Computed values

CuAl2(110) on a CdGeAs2(110) substrate; r2SCAN+rVV10 (remark: this method failed a lab check: work of separation); work of separation: 1.15 J/m2
Ho2Sc2BCl5 (C2/m, #12); DFT-HSE06 (remark: 4f levels left out); calculated band gap: 0.00 eV
(001) YSc2S4 surface (Cmcm, #63); DFT-r2SCAN; work function φ: 3.68 eV
geikielite (magnesium titanate), Li substitutional on Mg (LiMg); DFT-HSE06 (remark: further charges may be stable); (+/-) thermodynamic transition level above the valence band edge: 0.92 eV; (+/-) thermodynamic transition level below the conduction band edge: 4.39 eV
Hf2VFe5B2 (P4/mbm, #127); DFT-r2SCAN; K_0: 240 GPa
La2SF4 (P4_2/mnm, #136); DFT-r2SCAN; effective hole mass parallel to the ab plane: 9.9 mₑ; hole eff. mass (c direction): 1.7 mₑ
In8As7P (F-43m, #216), As interstitial (As_i), in the growth that favours it most; r2SCAN+rVV10 with HSE06 band edges; ΔE_f(q = +3) with the Fermi energy at the VBM: 2.13 eV; ΔE_f(q = +2) with the Fermi energy at the VBM: 2.12 eV; ΔE_f(q = +1) with the Fermi energy at the VBM: 2.25 eV; ΔE_f(q = 0) with the Fermi energy at the VBM: 2.66 eV; ΔE_f(q = -1) with the Fermi energy at the VBM: 3.60 eV
huntite-type gadolinium iron borate, on the r2SCAN+U structure; DFT-HSE06; calculated band gap: 3.76 eV
KBiTeO6 (P312, #149); DFT-r2SCAN; energy spacing of the two uppermost valence bands: 0.01 eV
Mg3Ag4Zn2 (C2/m); DFT-r2SCAN; Ag 4d projected DOS at the Fermi level (states/eV per Ag atom): 0.026; Zn 3d projected DOS at the Fermi level (states/eV per Zn atom): 0.004
Ag2GaAlO4 (I-4); DFT-r2SCAN; conduction-band effective mass parallel to the ab plane: 0.31 mₑ; electron effective mass along c: 0.32 mₑ
YBiS3 (P21/m), at 300 K; r2SCAN+rVV10; median speed of heat-carrying phonons along the highest-κ direction: 1.7 km/s; κ-weighted median phonon lifetime for transport along the most conductive direction: 18 ps
ScTaIr2Sb2 (Pmn2_1, #31); DFT-r2SCAN; K_0: 162 GPa
rock-salt ErSb (Fm-3m); r2SCAN+rVV10; interband part of Im ε(ω) at a photon energy of 3 eV: 11; interband part of Im ε(ω) at a photon energy of 5 eV: 13
Ba(110)/Zr-terminated aluminium diboride-type ZrB2(0001); r2SCAN+rVV10; work of separation: 1.74 J/m2; work of adhesion (lesser of the work of separation and twice the metal surface energy): 0.80 J/m2; angle of contact: 0 degrees; separation between the metal and substrate slabs: 3.23 Å
La2MnRh3As4 (P-4m2, #115); DFT-r2SCAN; electron occupation of the 4d subshell per rhodium atom: 8.3; centre of gravity of the occupied Rh 4d states with respect to the Fermi energy: -2.80 eV; electron occupation of the 4s subshell per arsenic atom: 1.5; centre of gravity of the occupied As 4s states with respect to the Fermi energy: -11.76 eV; electron occupation of the 4p subshell per arsenic atom: 3.5; centre of gravity of the occupied As 4p states with respect to the Fermi energy: -4.03 eV
SiGeO4 (P1), at 6 GPa; DFT-HSE06; lowest zone-center optical phonon frequency (negative if imaginary): 81.03 cm^-1
Pb2Sn2SeTe3 (R3m, #160), +1% biaxial strain in the (0001) plane, other dimensions held; DFT-HSE06; mean nearest-neighbor separation: 3.112 Å; d_min(Se–first shell): 2.988 Å; longest Se–neighbour distance in the first coordination sphere: 3.244 Å
bridgmanite (MgSiO3) (Pnma); Boltzmann equation in r2SCAN; ratio of coherence conductivity κ_c to total lattice thermal conductivity κ_L at room temperature (BTE with the r2SCAN functional): 5.32 %; lattice thermal conductivity anisotropy κ_max/κ_min at room temperature (r2SCAN): 1.08; lattice thermal conductivity along the least conductive direction at room temperature (r2SCAN): 14.89 W/mK; mode-averaged phonon linewidth normalized by frequency at room temperature with the r2SCAN meta-GGA: 1.2 %; κ_l,avg (300 K, phonon BTE, r2SCAN): 15.65 W/mK [experiment: thermal conductivity = 5.1 W/(m K) (perovskite, polycrystal, 298 K, thermal diffusivity)]
LiVPO4 (Cmcm); r2SCAN+U; valence-band separation E_v1 − E_v2 within the VBM spin channel: 0.00 eV
AgP2O6 (Cmcm, #63); DFT-r2SCAN; ⟨μ_spin(Ag)⟩ including induced moments: 0.90 μB
MgScInSe3 (Cmcm, #63); r2SCAN and r2SCAN+rVV10 (remark: has imaginary modes); ε_∞: 8.50; refractive index: 2.92; optical birefringence: 0.034; sub-bandgap reflectance: 0.239; electronic dipole polarizability: 25.6 Å³ per formula unit; highest polar LO phonon frequency: 380 cm^-1
Sb2AsS2 (C2/m, #12), mobile electrons; HSE06 + spin-orbit coupling; maximum power factor divided by relaxation time at room temperature with a Seebeck coefficient magnitude of at least 100 μV/K: 5.1 ×10¹⁰ W/(m K² s); maximum power factor divided by relaxation time at 600 K with a Seebeck coefficient magnitude of at least 100 μV/K: 19 ×10¹⁰ W/(m K² s)
GaAl3Sb4 (P-43m); DD-RSH-CAM with spin-orbit coupling; calculated DD-RSH-CAM minimum direct gap minus fundamental gap: 0.19 eV
MgS (magnesium sulfide) (P4_2/mnm, #136); DFT (LDA); atomic volume: 23.2 Å³/atom [experiment: MgS (Fm-3m): volume = 17.61 Å³/atom (diffraction)]
Si2.875Fe0.125N4 (P63/m), random alloy; DFT-r2SCAN; E_mix: 22.7 meV/atom; mixing enthalpy interaction parameter: 1.324 eV per shared site; spin magnetisation per atom: 0.07 μB/atom; density: 3.25 g/cm^3; V/V_Vegard − 1: 0.4 %
Ti2Ag4Ni2B (I4/mmm, #139); DFT-HSE06; E_form: 0.26 eV/atom
SrNF (C2/m, #12); DFT-r2SCAN; elastic tensor component C44: 35.9 GPa; elastic tensor component C55: 48.2 GPa; elastic tensor component C66: 31.1 GPa; elastic tensor component C15: -17.2 GPa; elastic tensor component C25: 2.5 GPa; elastic tensor component C35: -4.1 GPa
amorphous Sn55Mg29In16 oxide; r2SCAN+rVV10 (remark: a learned potential made the glass); density: 5.899 g/cm^3; Young's modulus (Y): 125.765 GPa; mean cation coordination number: 5.539; avg. bond length: 2.073 Å; energy of formation ΔE_f: -2.024 eV/atom
Pd(100) on a Ca4P2O(001) substrate; r2SCAN+rVV10 (remark: this method failed a lab check: work of separation); work of separation: 2.24 J/m2
Ga3AlP2Bi2 (R3m, #160); DFT-PBEsol; atomic volume: 25.7 Å³/atom
C4HN5 (P21/c), +1.5% uniaxial strain along [100]; rVV10; atomic volume: 12.3 Å³/atom [experiment: unstrained C4HN5 (P21/c): volume = 12.52 Å³/atom (110 K, diffraction)]